Laboratory data

Sr2MnWO6 (P21/c, Z = 2, diffraction) | lab-measured | unit cell volume 258 Å³
BaB2O4 (R3c, hexagonal axes, 126 atoms per cell, 123 K, diffraction) | lab-measured | unit cell volume 1740 Å³
Nd4Si2O7Se3 (tetragonal, I41/amd, Z = 8) | lab-measured | unit cell volume 2110 Å³
Y5Ge3 (hexagonal, P63/mcm, Z = 2) | lab-measured | unit cell volume 394 Å³